Calculated properties

wurtzite-stannite Cu2HgGeS4 [Pmn21], Br substituting for S (site 2 of 3), 1 in 16 | DFT-HSE06 (remark: doubtful) | calculated largest spacing between adjacent energy levels near the Fermi level 0.730 eV [measured: undoped Cu2HgGeS4 (high-temperature orthorhombic, Pmn21): band gap 1.6 eV]
B6P2AsSb3 [No. 156], neutral B-on-Sb antisite defect (site 2 of 3), simulation box of 48 atoms | SCAN | calculated largest spacing between adjacent energy levels near the Fermi level 0.360 eV | calculated E_LUMO − E_HOMO 0.000 eV
PtN2 [Pa-3] | SOGGA11-X | calculated largest spacing between adjacent energy levels near the Fermi level 4.152 eV | calculated E_LUMO − E_HOMO 4.152 eV
beta-GaS, Sb replacing Ga, on 1 of 16 sublattice sites | GW (G0W0 from r2SCAN) | calculated largest spacing between adjacent energy levels near the Fermi level 1.599 eV | calculated E_LUMO − E_HOMO 1.599 eV [measured: undoped GaS (beta polytype, hexagonal, P63/mmc): band gap 2.59 eV (77 K)]
chalcopyrite GaCuSe2, Ti replacing Cu, on 1 of 8 sublattice sites | DFT-HSE06 (remark: doubtful: the moment doesn't fit the electron count, so bands are partly filled on this k-mesh) | calculated largest spacing between adjacent energy levels near the Fermi level 0.960 eV | calculated E_LUMO − E_HOMO 0.000 eV | total spin moment per cell 2 Bohr magnetons | largest on-site spin moment 1.582 Bohr magnetons [measured: undoped GaCuSe2 (chalcopyrite, I-42d): band gap 1.68 eV (300 K)]
RuCd5Te6 [No. 1], short dopant–dopant distance | DFT-HSE06 | calculated largest spacing between adjacent energy levels near the Fermi level 0.330 eV | calculated E_LUMO − E_HOMO 0.330 eV
TeI4 [P-1], Cl substituting for I (1-fold site), 1 in 24 | DD-RSH-CAM | calculated largest spacing between adjacent energy levels near the Fermi level 1.920 eV | calculated E_LUMO − E_HOMO 1.920 eV
GaIn5P4As2 [No. 156], neutral O interstitial defect, simulation box of 36 atoms | r2SCAN0 | calculated largest spacing between adjacent energy levels near the Fermi level 2.080 eV | calculated E_LUMO − E_HOMO 2.080 eV
scheelite-type ZrSiO4 | MS-PBEl | calculated largest spacing between adjacent energy levels near the Fermi level 4.669 eV | calculated E_LUMO − E_HOMO 4.669 eV [measured: ZrSiO4 (I41/amd): band gap 7.1 eV (estimate from synchrotron-excited luminescence spectra)]
TiInNaF6 [No. 149], neutral O interstitial defect, simulation box of 27 atoms | AK13 | calculated largest spacing between adjacent energy levels near the Fermi level 2.509 eV | calculated E_LUMO − E_HOMO 2.509 eV
BiKSe2 [No. 160], neutral missing Se atom (site 1 of 2), simulation box of 28 atoms | vdW-DF-cx | calculated largest spacing between adjacent energy levels near the Fermi level 0.889 eV | calculated E_LUMO − E_HOMO 0.889 eV [measured: BiKSe2 (R-3m): optical gap 1.09 eV (at room temperature, by diffuse reflectance, on a powder)]
Na2AgAsS4 [I-4] | WC | calculated largest spacing between adjacent energy levels near the Fermi level 1.273 eV | calculated E_LUMO − E_HOMO 1.273 eV
GaGeO3 [No. 162], Sn replacing Ga, 16.7% Sn doping | DFT-HSE06 | calculated largest spacing between adjacent energy levels near the Fermi level 3.041 eV | calculated E_LUMO − E_HOMO 0.000 eV
Na3Ca3AlSb4 [P63mc], neutral H interstitial, 44-atom cell | optB88-vdW | calculated largest spacing between adjacent energy levels near the Fermi level 0.627 eV | calculated E_LUMO − E_HOMO 0.000 eV
Ga2AlP2As [Pmm2], neutral Al vacancy (next to 2 As and 2 P), 24-atom cell | DFT-HSE06 | calculated largest spacing between adjacent energy levels near the Fermi level 1.457 eV | calculated E_LUMO − E_HOMO 0.000 eV
Ba2AuP [R-3m], neutral Ba interstitial, 28-atom cell | DD-RSH-CAM | calculated largest spacing between adjacent energy levels near the Fermi level 0.688 eV
Ag2SrTe2 [No. 164] | v2-sregTM | calculated largest spacing between adjacent energy levels near the Fermi level 1.256 eV | calculated E_LUMO − E_HOMO 1.256 eV
Sn3S4Se2, neutral Se vacancy in a sheet, 36-atom cell | DFT-r2SCAN | calculated largest spacing between adjacent energy levels near the Fermi level 1.330 eV | calculated E_LUMO − E_HOMO 0.000 eV
ordered Cd0.5Hg0.25Zn0.25Se [No. 38], neutral missing Hg atom, simulation box of 32 atoms | DFT-r2SCAN (remark: doubtful: the moment doesn't fit the electron count, so bands are partly filled on this k-mesh) | calculated largest spacing between adjacent energy levels near the Fermi level 0.814 eV | calculated E_LUMO − E_HOMO 0.000 eV
Ga4CaO7 [No. 15], Pd replacing Ga (site 1 of 2), 6.25% Pd doping | r2SCAN0 | calculated largest spacing between adjacent energy levels near the Fermi level 3.883 eV | calculated E_LUMO − E_HOMO 3.883 eV | total spin moment per cell 1 Bohr magnetons | largest on-site spin moment 0.577 Bohr magnetons
RuCa3O6 [No. 148], F replacing O (site 2 of 2), on 1 of 24 sublattice sites | r2SCAN0 (remark: doubtful: the cells may be in different spin or electronic states, so their differences needn't come from the stated change) | calculated largest spacing between adjacent energy levels near the Fermi level 2.011 eV | calculated E_LUMO − E_HOMO 2.011 eV | largest on-site spin moment 1.756 Bohr magnetons